1. rhombohedral In3Al2N2As3 (R3m, No. 160), (0001) in-plane biaxial strain of +2.4%, no out-of-plane cell relaxation: DFT (PBEsol) near-Fermi-level density of states (DOS, window half-width ≈ 0.2 eV) 0.081 states/eV per atom, strain energy per atom 12.47 meV atom⁻¹, mean in-plane stress (negative in compression) 3.921 GPa
2. 15R-ZnS(11-20), top layer ZnS, then ZnS, from the bulk band edges: r2SCAN meta-GGA VBM depth below vacuum 6.3 eV; vs lab value: ZnS (phase not stated): surface ionisation energy = 7.5 eV (photothreshold)
3. LaScAgGa (F-43m): r2SCAN meta-GGA bulk modulus 68 GPa
4. tetragonal CaLaBi (I4/mmm, No. 139): r²SCAN+rVV10 absolute value of eQV_zz/h at the lanthanum nucleus 75.3 MHz, highest ν_NQR(La) 15.5 MHz, electric field gradient Vzz at Bi -2.90 ×10²¹ V/m², EFG asymmetry (Bi) 0.00, absolute value of eQV_zz/h at the bismuth nucleus 29.6 MHz, highest ν_NQR(Bi) 4.93 MHz
5. tetragonal CaCoSn (P4/nmm, No. 129): v2-sregTM near-Fermi-level density of states (DOS, window half-width ≈ 0.4 eV) 0.758 states/eV per atom, spin polarization ratio near the Fermi energy -0.39 %, largest single-site spin moment (m_max) 0.791 μ_B
6. monoclinic Ag3Zn4Al2 (C2/m, No. 12): r2SCAN meta-GGA Im ε_inter at ħω = 3 eV 11, Im ε_inter at ħω = 5 eV 2.6
7. Er5Si3 contact on Si (100), with segregated As: r2SCAN meta-GGA interfacial energy γ 0.11 J/m²
8. cubic CrFeRuGe (F-43m, No. 216), 99Ru Mössbauer spectrum: r2SCAN meta-GGA isomer shift at Ru nuclei with respect to a metallic Ru absorber -0.28 mm/s, Ru Mössbauer quadrupole coupling constant e²qQ -0.07 mm/s, electric field gradient Vzz at Ru -0.87 ×10²¹ V/m², EFG asymmetry (Ru) 0.00
9. tetragonal BaAu2Ga2 (I4/mmm, No. 139): r²SCAN+D3(BJ)-ATM+SOC near-Fermi-level density of states (DOS, window half-width ≈ 0.2 eV) 0.530 states/eV per atom
10. alpha-SnS (Pnma), (011) surface, ending in S over Sn: r²SCAN+rVV10 average surface stress (fxx + fyy)/2 (positive in tension) 0.2 N/m
11. monoclinic SrMgCd2F8 (P2/m, No. 10): r2SCAN meta-GGA electric field gradient Vzz at Sr 10.2 ×10²¹ V/m², EFG asymmetry (Sr) 0.33, absolute value of eQV_zz/h at the strontium nucleus 74.9 MHz, highest ν_NQR(Sr) 12.4 MHz, electric field gradient Vzz at Mg 0.55 ×10²¹ V/m², EFG asymmetry (Mg) 0.71
12. a-Ba2P2O7/GaN: r²SCAN with hybrid band edges (remark: a learned potential made the glass) hole tunneling barrier 2.26 eV
13. hexagonal HfMoCN (P-6, No. 174): r²SCAN+SOC E_f -0.6 eV atom⁻¹
14. HfVO4 (I-4m2), on the lattice of HfSnO4: r2SCAN meta-GGA average nearest-neighbor distance 2.032 Å, mean bond length between the V site and its 6 nearest neighbours 2.027 Å
15. tetragonal Co2B (I4/mcm, No. 140): r2SCAN meta-GGA lattice parameter a 4.917 Å, c-axis length 4.262 Å; vs lab value: a = 5.014, c = 4.215 Å
16. Ge2STeSe2 (Cm): DFT-LDA (remark: doubtful) reciprocal of the direction-averaged inverse hole effective mass 1.673 mₑ
17. Sc2O3 (R-3c): HSE06 hybrid DFT ε_inf 4.04, optical refractive index 2.01, birefringence 0.061, reflectance R (hν < Eg) 0.113, electronic contribution to the polarizability 7.02 Å³ per formula unit; vs lab value: Sc2O3 (Ia-3): electronic permittivity = 3.96 (square of refractive index), refractive index = 1.994 (at 589 nm)
18. orthorhombic V2Co3Ni (Cmmm, No. 65), pressure: 5 GPa: r²SCAN+rVV10 atomic volume 11 A^3/atom
19. tetragonal Y2RuGa (P4/mmm, No. 123): r2SCAN meta-GGA unscreened intraband plasma energy 4.89 eV, smallest eigenvalue of the unscreened plasma frequency tensor 4.69 eV, energy of the lowest-lying plasmon 13.03 eV, LSPR quality factor −ε′/ε″ (λ = 633 nm) 0.02, αs (opaque sample) 45 %, visible light transmission (VLT) through a 10 nm film 26 %
20. monoclinic Ga (C2/m, No. 12): r2SCAN meta-GGA Im ε_inter at ħω = 3 eV 9.7, Im ε_inter at ħω = 5 eV 1.8
21. orthorhombic TiNbO4(OH) (Pnma, No. 62): HSE06+D3 net magnetic moment μ 0.0 μ_B/atom
22. cubic LaCu3Rh4O12 (Im-3, No. 204): r²SCAN+U unscreened intraband plasma energy 1.56 eV, energy of the lowest-lying plasmon 23.50 eV, αs (opaque sample) 68 %, visible light transmission (VLT) through a 10 nm film 37 %, mean interband ε″ (800–2500 nm) 5.8
23. tetragonal Y2Hf2O5Se2 (I4/mmm, No. 139): HSE06 hybrid DFT ε_inf 4.99, optical refractive index 2.23, birefringence 0.102, reflectance R (hν < Eg) 0.146, electronic contribution to the polarizability 25.8 Å³ per formula unit
24. cubic FrKAlAgCl6 (F-43m, No. 216): DFT (PBEsol) bulk modulus 34 GPa